Simulation summary

Q: What does DFT (PBEsol) give for ordered Hg$_{0.5}$Zn$_{0.5}$Se (Cm, monoclinic)?
A: The calculated band gap is 0.0 eV.

Q: What does HSE06 hybrid DFT give for spinel cadmium indate?
A: The calculated band gap is 2.6 eV.

Q: What does HSE06 hybrid DFT give for C$_{3}$F$_{4}$ (Pbcn, orthorhombic)?
A: The calculated band gap is 6.7 eV.

Task: estimate the G0W0 with spin-orbit coupling result for Cs$_{4}$HfSe$_{4}$ (I-42m, tetragonal).
Answer: calculated band gap 4.5 eV

Q: What does r²SCAN+rVV10 give for ordered K$_{0.5}$Li$_{0.5}$InS$_{2}$ (I-42m, tetragonal)?
A: The calculated band gap is 1.8 eV.

Q: What does G0W0 with spin-orbit coupling give for ordered AlSb$_{0.5}$As$_{0.5}$ (R3m, rhombohedral)?
A: The calculated band gap is 1.3 eV.

Q: What does r2SCAN meta-GGA give for TaIrSi (P2$_{1}$/m, monoclinic)?
A: The calculated band gap is 0.0 eV.

Q: What does HSE06 hybrid DFT give for CsHgNpTe$_{3}$ (Cmcm, orthorhombic)?
A: The calculated band gap is 1.3 eV.

Task: estimate the r2SCAN meta-GGA result for Li$_{2}$PdCl$_{4}$ (Cmce, orthorhombic).
Answer: calculated band gap 1.4 eV

Q: What does HSE06 hybrid DFT give for Ti$_{3}$MoN$_{2}$ (Imm2, orthorhombic)?
A: The calculated band gap is 0.0 eV.

Task: estimate the HSE06 hybrid DFT result for Au2ZnSb (R3m).
Answer: calculated band gap 0.0 eV

When Ti3O5 (C2/m) is measured, the band gap is 0.14 eV.
Task: estimate the GW (G0W0@HSE06) result for γ-trititanium pentoxide.
Answer: calculated band gap 0.8 eV

Q: What does r2SCAN meta-GGA give for K$_{2}$TaF$_{6}$ (P4$_{2}$/mnm, tetragonal)?
A: The calculated band gap is 0.7 eV.

Task: estimate the HSE06 hybrid DFT result for Cu$_{2}$ZrSeS$_{2}$ (C2/m, monoclinic).
Answer: calculated band gap 1.0 eV

Task: estimate the HSE06 hybrid DFT result for AgRbK2OI2 (I4mm).
Answer: calculated band gap 3.1 eV

Task: estimate the HSE06 hybrid DFT result for YSc$_{3}$In$_{2}$N$_{6}$ (Amm2, orthorhombic) (-3.6% isotropic strain within the (001) plane).
Answer: calculated band gap 1.7 eV